DFT results

Formula; Symmetry; Case; expt.; Method; Remark; Result
Ce₇SnO₁₆; Fm3̄m, no. 225; -; -; r²SCAN; -; volume per atom 13.1 Å^3/atom
HfNAt; Pmmn, no. 59; -; -; r2SCAN+rVV10; -; "DOS effective mass m*_DOS (holes) 0.69 mₑ; effective density of states at the valence band edge at 300 K 1.4e+19 per cm³; energy separation between the two highest valence bands 0.33 eV"
NaBrF₂; R3̄m, no. 166; -; -; GGA-PBEsol; -; volume per atom 18.2 Å^3/atom
Sr₃Pt₇Zn₂; R3̄m, no. 166; -; -; r²SCAN; -; "Vzz(Zn) -8.00 ×10²¹ V/m²; ηQ(Zn) 0.00; abs(CQ) for Zn 23.6 MHz; highest Zn NQR frequency 7.08 MHz"
ZrPdIn; P63/mmc; -; -; r²SCAN; -; incompressibility 126 GPa
CsPuSnCl6; C2; -; -; r2SCAN+rVV10; -; Pu atomic magnetic moment μ(Pu) 4.70 Bohr magnetons
Mn8Co; I4/mmm; -; -; r2SCAN+SOC; -; "orbital magnetic moment of cobalt with spins along c 0.049 Bohr magnetons; orbital moment μL of Co for spins parallel to the a axis 0.049 Bohr magnetons"
RbCu2ThCl8; P-1; -; -; r2SCAN+rVV10 shifted to the HSE06 gap; -; "n (λ = 589 nm, E at 16° to c) 1.75; index of refraction at 589 nm along a principal axis tilted 36° from b 1.78; index of refraction at 589 nm along a principal axis tilted 40° from a 1.87"
palmierite-type Sr₃(PO₄)₂; -; conduction-band electrons; -; HSE06+SOC; -; "max. power factor/τ (Seebeck magnitude ≥ 100 μV/K, T = 300 K) 2.8 ×10¹⁰ W/(m K² s); max. power factor/τ (Seebeck magnitude ≥ 100 μV/K, T = 600 K) 20 ×10¹⁰ W/(m K² s)"
ZnBe₂S₃; Fdd2, no. 43; -; -; r²SCAN; -; "rms displacement u_rms of S along [100] at T = 298 K 0.076 Å; u_rms(S) along b at 298 K 0.075 Å; root-mean-square displacement of sulfur along the c axis at 298 K 0.076 Å"
(N₂H₅)₂(C₆O₄Cl₂); P2₁/c, no. 14; -; -; r2SCAN+rVV10; -; heat of formation -0.40 eV per atom
AuAsS; Pca2₁, no. 29; T = 600 K; -; r2SCAN+rVV10; -; "cubic force at classical thermal amplitudes (% of harmonic) 23; four-phonon percentage of the total scattering rate of heat-carrying phonons 19; wave-like tunneling share of κL in percent 1"
Bi₃AsTe₆; R3m, no. 160; -; -; r2SCAN+SOC; The undoped crystal's own electrons and holes change the coefficient by 10 μV/K or more up to 10¹⁹ per cm³ at 300 K, up to 10²⁰ at 600 K and up to 10²⁰ at 900 K, and the second set's often at heavier doping and lower temperature too. Those values, of which some even have their sign reversed, hang on the gap, and on giving electrons and holes the same relaxation time. r2SCAN usually makes a gap too narrow. HSE06 gives these bands a gap of 0.07 eV; "electrical conductivity per relaxation time σ/τ of the undoped material at 300 K 0.71 ×10¹⁸ per Ω m s; electrical conductivity per relaxation time σ/τ of the undoped material at 600 K 2.9 ×10¹⁸ per Ω m s; electrical conductivity per relaxation time σ/τ of the undoped material at 900 K 5.9 ×10¹⁸ per Ω m s"
2H-MoS₂; -; Ti_Mo-C_S; -; r²SCAN; -; "(0/-) thermodynamic transition level above the valence band edge 0.10 eV; (-/2-) thermodynamic transition level above the valence band edge 0.56 eV"
Fr₂CrF₅; P4/mmm, no. 123; -; -; r2SCAN+U shifted to the HSE06 gap; -; "no(589 nm) 1.51; index of refraction along c at a wavelength of 589 nm 1.50"
Cr2CoRu; Pmmm; -; -; r²SCAN; -; "absorption cross section per unit volume of a small sphere in water from 400 to 700 nm 9.3 μm²/μm³; absorption cross section per unit volume of a small sphere in water from 700 to 1350 nm 4.3 μm²/μm³"
HfFeAl₅; P4/mmm, no. 123; -; -; rSCAN; doubtful: it includes the strain energy of another functional's geometry; heat of formation -0.36 eV per atom
Zr₆CP₂; C2/m, no. 12; -; -; r²SCAN; -; elastic constant C46 -17.2 GPa
MgAgAuAl; F4̄3m, no. 216; -; -; r²SCAN; -; "absorption cross section per unit volume of a small sphere in water from 400 to 700 nm 9.2 μm²/μm³; absorption cross section per unit volume of a small sphere in water from 700 to 1350 nm 6.1 μm²/μm³"
Y₂Ge₂O₇; P1̄, no. 2; -; -; r²SCAN; -; average electron effective mass 0.50 mₑ
GeI₂/PtSe₂ bilayer; -; -; -; HSE06 with r2SCAN's spin-orbit shift; -; "theoretical band gap of PtSe₂ 1.74 eV; theoretical band gap of GeI₂ 2.66 eV"
chalcopyrite CuInS₂; -; -; volume 21.04 Å³/atom (diffraction); r²SCAN; -; volume per atom 21.2 Å^3/atom
Bi₃NiO₆; P6₃/mcm, no. 193; -; -; r2SCAN+U+rVV10; -; volume per atom 16.0 Å^3/atom
GeTaF₇; P2₁/m, no. 11; -; -; HSE06; -; theoretical band gap Eg 5.87 eV
UPO4Cl; Cmcm; (001) surface, 3.5 Å film; -; r²SCAN; -; net magnetization 0.29 μB/atom
Cu₃ZnF₇; R3m, no. 160; -; -; r2SCAN+U; -; "Vzz(Cu) 20.1 ×10²¹ V/m²; ηQ(Cu) 0.06; abs(CQ) for Cu 107 MHz; highest Cu NQR frequency 53.5 MHz; Vzz(Zn) 7.59 ×10²¹ V/m²; ηQ(Zn) 0.00"
HfMo2; Fd-3m; -; a = 7.56 Å (C15 Cu2Mg type); HSEsol; -; a 7.476 Å
Sc2Ag4Zn5; Fmmm; -; -; r²SCAN; -; density of states at the Fermi energy 0.57 per eV per atom
Y₂PtCu₄Ga₃; P4̄m2, no. 115; -; -; r²SCAN; -; volume per atom 16.8 Å^3/atom
BaLaThCu3Sb4; Cc; -; -; r2SCAN+rVV10; -; "shear modulus G 47 GPa; Young's modulus of elasticity 116 GPa"
K₈NbPbAs₅; C2/c, no. 15; -; -; r2SCAN+rVV10; -; "Vzz(Nb) -2.23 ×10²¹ V/m²; ηQ(Nb) 0.88; abs(CQ) for Nb 17.2 MHz; highest Nb NQR frequency 2.69 MHz; Vzz(Pb) -43.2 ×10²¹ V/m²; ηQ(Pb) 0.10"
CsNaYCl5; C2/c; -; -; r2SCAN+rVV10; -; "me*[001] 0.79 mₑ; me* (⊥ bc) 6.2 mₑ; me* along b 26 mₑ"